First-principles data

Calculations on SrRhCuGe2 (I-4m2) with r²SCAN yield an energy above hull of 84 meV/atom, a cohesive energy of 4.32 eV/atom, a states at Fermi level of 0.58 per eV per atom, an unenhanced Sommerfeld coefficient of 6.85 mJ/(mol K²) and a density of 7.01 g/cm³.
Calculations on CePr$_2$SmN$_4$ (P2/m, no. 10) with r²SCAN yield an energy above hull of 7 meV/atom, a states at Fermi level of 0.41 per eV per atom, an unenhanced Sommerfeld coefficient of 7.68 mJ/(mol K²) and a density of 7.78 g/cm³.
Calculations on CuP$_4$ (P2$_1$/c, no. 14) with r²SCAN yield an energy above hull of 91 meV/atom, a cohesive energy of 3.54 eV/atom, a states at Fermi level of 0.31 per eV per atom, an unenhanced Sommerfeld coefficient of 3.65 mJ/(mol K²) and a density of 3.70 g/cm³.
With r2SCAN+rVV10, we obtain for rock-salt ErSb (Fm-3m) (remark: 4f levels left out) an energy above hull of 0.0 meV/atom, a states at Fermi level of 0.11 per eV per atom, an unenhanced Sommerfeld coefficient of 0.54 mJ/(mol K²), a density of 8.43 g/cm³ and a formation energy with spin-orbit coupling of -1.346 eV/atom. When it is measured, the formation enthalpy is -218 kJ/mol (direct-reaction calorimetry).
Calculations on PaAsSe (I4/mmm, no. 139) with r²SCAN yield an energy above hull of 33 meV/atom, a cohesive energy of 5.24 eV/atom, a states at Fermi level of 0.46 per eV per atom, an unenhanced Sommerfeld coefficient of 3.21 mJ/(mol K²), a density of 9.43 g/cm³ and a formation energy with spin-orbit coupling of -1.326 eV/atom.
With r²SCAN, we obtain for CeYN$_2$ (R$\bar{3}$m, no. 166) an energy above hull of 14 meV/atom, a cohesive energy of 6.23 eV/atom, a states at Fermi level of 0.52 per eV per atom, an unenhanced Sommerfeld coefficient of 4.88 mJ/(mol K²) and a density of 6.87 g/cm³.
With r²SCAN, we obtain for TiAg$_3$ (P4/nmm, no. 129) an energy above hull of 2 meV/atom, a cohesive energy of 3.35 eV/atom, a states at Fermi level of 0.32 per eV per atom, an unenhanced Sommerfeld coefficient of 3.04 mJ/(mol K²) and a density of 8.96 g/cm³.
With r²SCAN, we obtain for Ce5Si3 (I4/mcm) an energy above hull of 0.0 meV/atom, a cohesive energy of 4.87 eV/atom, a states at Fermi level of 1.16 per eV per atom, an unenhanced Sommerfeld coefficient of 21.84 mJ/(mol K²) and a density of 6.52 g/cm³. In experiments on Ce5Si3 (I4/mcm), the Sommerfeld coefficient is 1248 mJ/(mol K²) (Cr5B3 type, low-temperature value, magnetically ordered state, zero field) and the density is 6.079 g/cm³ (X-ray).
With r²SCAN, we obtain for Sc$_6$PtCu$_2$ (Immm, no. 71) an energy above hull of 46 meV/atom, a cohesive energy of 4.62 eV/atom, a states at Fermi level of 0.85 per eV per atom, an unenhanced Sommerfeld coefficient of 18.09 mJ/(mol K²), a density of 5.55 g/cm³ and a formation energy with spin-orbit coupling of -0.439 eV/atom.
With r²SCAN, we obtain for BaSr$_2$Ca$_4$ (P3m1, no. 156) an energy above hull of 21 meV/atom, a cohesive energy of 1.98 eV/atom, a states at Fermi level of 0.64 per eV per atom, an unenhanced Sommerfeld coefficient of 10.57 mJ/(mol K²) and a density of 2.24 g/cm³.
With r2SCAN+rVV10, we obtain for Sr$_2$GaGeSe$_5$ (Cmc2$_1$, no. 36) an energy above hull of 79 meV/atom, a cohesive energy of 4.01 eV/atom, a states at Fermi level of 0.34 per eV per atom, an unenhanced Sommerfeld coefficient of 7.29 mJ/(mol K²) and a density of 5.15 g/cm³.
With r²SCAN, we obtain for Sr$_3$PtIn$_3$Ge$_2$ (P$\bar{6}$2m, no. 189) an energy above hull of 39 meV/atom, a cohesive energy of 3.60 eV/atom, a states at Fermi level of 0.34 per eV per atom, an unenhanced Sommerfeld coefficient of 7.20 mJ/(mol K²), a density of 6.91 g/cm³ and a formation energy with spin-orbit coupling of -0.709 eV/atom.
With r²SCAN, we obtain for IrPd$_3$Al$_4$ (R3, no. 146) an energy above hull of 40 meV/atom, a cohesive energy of 5.14 eV/atom, a states at Fermi level of 0.39 per eV per atom, an unenhanced Sommerfeld coefficient of 7.44 mJ/(mol K²), a density of 8.99 g/cm³ and a formation energy with spin-orbit coupling of -0.906 eV/atom.
Calculations on MgZrRuPt (F$\bar{4}$3m, no. 216) with r²SCAN yield an energy above hull of 52 meV/atom, a cohesive energy of 5.61 eV/atom, a states at Fermi level of 0.13 per eV per atom, an unenhanced Sommerfeld coefficient of 1.28 mJ/(mol K²), a density of 10.38 g/cm³ and a formation energy with spin-orbit coupling of -0.755 eV/atom.
With r²SCAN, we obtain for NiCuGa (Cm, no. 8) an energy above hull of 43 meV/atom, a cohesive energy of 4.02 eV/atom, a states at Fermi level of 0.41 per eV per atom, an unenhanced Sommerfeld coefficient of 2.94 mJ/(mol K²) and a density of 8.98 g/cm³.
With r²SCAN, we obtain for CaCo$_2$Sn$_2$ (C2/m, no. 12) an energy above hull of 219 meV/atom, a cohesive energy of 3.72 eV/atom, a states at Fermi level of 0.49 per eV per atom, an unenhanced Sommerfeld coefficient of 5.75 mJ/(mol K²), a density of 6.41 g/cm³ and a formation energy with spin-orbit coupling of -0.110 eV/atom.
Calculations on SrPb$_2$Sb$_2$ (R$\bar{3}$m, no. 166) with r2SCAN+rVV10 yield an energy above hull of 0.0 meV/atom, a cohesive energy of 3.30 eV/atom, a states at Fermi level of 0.008 per eV per atom, an unenhanced Sommerfeld coefficient of 0.090 mJ/(mol K²), a density of 7.18 g/cm³ and a formation energy with spin-orbit coupling of -0.529 eV/atom.
With r²SCAN, we obtain for VMn$_5$Si$_2$ (R$\bar{3}$m, no. 166) an energy above hull of 27 meV/atom, a cohesive energy of 4.08 eV/atom, a states at Fermi level of 0.43 per eV per atom, an unenhanced Sommerfeld coefficient of 8.16 mJ/(mol K²) and a density of 7.09 g/cm³.
With r²SCAN, we obtain for Sc$_2$MgNb (Cmmm, no. 65) an energy above hull of 75 meV/atom, a cohesive energy of 4.00 eV/atom, a states at Fermi level of 0.98 per eV per atom, an unenhanced Sommerfeld coefficient of 9.20 mJ/(mol K²) and a density of 3.92 g/cm³.
Calculations on VFe6Si5 (Immm) with r²SCAN yield an energy above hull of 7 meV/atom, a cohesive energy of 4.97 eV/atom, a states at Fermi level of 0.14 per eV per atom, an unenhanced Sommerfeld coefficient of 4.0 mJ/(mol K²) and a density of 6.97 g/cm³.
With r²SCAN, we obtain for Zr$_6$CoRh (I4/mmm, no. 139) an energy above hull of 29 meV/atom, a cohesive energy of 5.81 eV/atom, a states at Fermi level of 0.68 per eV per atom, an unenhanced Sommerfeld coefficient of 12.88 mJ/(mol K²) and a density of 7.34 g/cm³.
With r2SCAN+rVV10, we obtain for MgSb$_3$ (Pmm2, no. 25) an energy above hull of 108 meV/atom, a cohesive energy of 2.65 eV/atom, a states at Fermi level of 0.30 per eV per atom, an unenhanced Sommerfeld coefficient of 2.84 mJ/(mol K²), a density of 5.76 g/cm³ and a formation energy with spin-orbit coupling of -0.101 eV/atom.
With r²SCAN, we obtain for Sc6Co2Rh (Immm) an energy above hull of 41 meV/atom, a cohesive energy of 4.68 eV/atom, a states at Fermi level of 0.68 per eV per atom, an unenhanced Sommerfeld coefficient of 14.31 mJ/(mol K²) and a density of 4.82 g/cm³.
Calculations on ordered Y$_3$PSe$_{1.5}$S$_{0.5}$ (C2/m, no. 12) with r²SCAN yield an energy above hull of 3 meV/atom, a cohesive energy of 5.59 eV/atom, a states at Fermi level of 0.31 per eV per atom, an unenhanced Sommerfeld coefficient of 4.32 mJ/(mol K²) and a density of 5.16 g/cm³.